| crystal | space group | system | theory | remark | result | lab value |
|---|---|---|---|---|---|---|
| Co2Ni2Ir | C2/m | - | DFT (r2SCAN) | - | abs(CQ) for Ni 4.49 MHz; max. NQR freq. (Ni) 2.31 MHz | - |
| Sn2OFBr | Cmme | +1.8% shear strain between [010] and [001] | r2SCAN+D3(BJ)-ATM | - | lowest optical phonon frequency at Γ (imaginary shown as negative) 45.97 cm^-1; average high-frequency dielectric constant 5.633; direction-averaged n(0) 2.373 | - |
| InAl2PSb2 | Imm2 | - | PET-OMat-S (machine-learned potential) | - | average volume per atom 29 A^3/atom | - |
| LaInGaSn | Pmmm | - | DFT (r2SCAN) | - | electric field gradient Vzz at La 3.18 ×10²¹ V/m²; η of the EFG at La 0.16; abs(CQ) for La 15.9 MHz; max. NQR freq. (La) 3.39 MHz; electric field gradient Vzz at In 8.72 ×10²¹ V/m²; η of the EFG at In 0.34 | - |
| MgCu4Al3 | P4/mmm | - | DFT (r2SCAN) | - | average volume per atom 13 A^3/atom | - |
| Mg6CoMnO8 | P4/mmm | - | r2SCAN+U | - | average Mg vibrational frequency ωav 331 cm^-1; average Co vibrational frequency ωav 228 cm^-1; average Mn vibrational frequency ωav 231 cm^-1; average O vibrational frequency ωav 425 cm^-1 | - |
| Na3Mg2PaTe6 | C2/m | - | r2SCAN+rVV10 | - | formation energy relative to the convex hull 0.0 meV atom⁻¹; atomisation energy per atom 3.50 eV atom⁻¹; theoretical density 5.22 g/cm³; formation energy with SOC -1.097 eV atom⁻¹ | - |
| BNH5Cl | Cmc2_1 | - | SevenNet-l3i5+D3(BJ) (machine-learned potential) | - | average volume per atom 10 A^3/atom | volume = 10.29 Å³/atom (150 K, diffraction) |
| α-Al2O3 | - | substitutional Zr on the Al site next to substitutional C on the O site (Zr_Al–C_O) | DFT (r2SCAN) | C_O–Zr_Al(-2) is lower with its parts further apart; C_O–Zr_Al(-2) has rearranged away from the named sites; the host may rearrange around C_O–Zr_Al(-2) | (−2/−1) level relative to the valence band maximum 6.85 eV | - |
| 4H-SiC | P6_3mc | substitutional B on the C site (B_C) | the study of a defect (r2SCAN+rVV10, along one configuration coordinate) | - | acceptor-related photoluminescence bandwidth (room temperature) 0.34 eV; Huang–Rhys parameter S of the defect center 2.5 | - |
| CoPt3Si8 | Pm-3m | - | vdW-DF2 | - | average volume per atom 17 A^3/atom | - |
| AgGaCr4S8 | F-43m | - | DFT (r2SCAN) | - | rms atomic displacement of silver per Cartesian direction at 0 K 0.043 Å; rms atomic displacement of gallium per Cartesian direction at 0 K 0.041 Å; rms atomic displacement of chromium per Cartesian direction at 0 K 0.042 Å; rms atomic displacement of sulfur per Cartesian direction at 0 K 0.048 Å | - |
| ScHf5N6 | C2/m | - | DFT (r2SCAN) | - | Drude plasma frequency calculated with r2SCAN 7.52 eV; ρ(300 K) for 8 nm × 8 nm wire from r2SCAN 27.2 μΩ cm; ρph(77 K) from Ziman's formula with r2SCAN 1.88 μΩ cm; Drude momentum relaxation time at room temperature calculated with r²SCAN 5.4 fs; temperature coefficient of resistivity (TCR) due to electron-phonon scattering at room temperature 0.423 % per K; ρ_max/ρ_min over crystal directions in r2SCAN 1.21 | - |
| La4Ag3Au | P4/mmm | - | DFT (r2SCAN) | - | maximum ρλ over the transport axes 16.8 ×10⁻¹⁶ Ω m² | - |
| CaCrP2O7 | P-1 | - | r2SCAN+U | - | B/G 1.83; speed of longitudinal sound waves 5.86 km s⁻¹; S-wave velocity VS 3.29 km s⁻¹; average sound speed v_avg 3.66 km s⁻¹; Debye temperature 478 K; glass limit of κ_lat 1.3 W/m-K | - |
| BaSnF6 | R-3 | substitutional Sb on the Sn site (Sb_Sn) | r2SCAN with HSE06 band edges | - | (−1/+1) level relative to the valence band maximum 5.62 eV; (−1/+1) level's depth below the conduction band minimum 2.23 eV | - |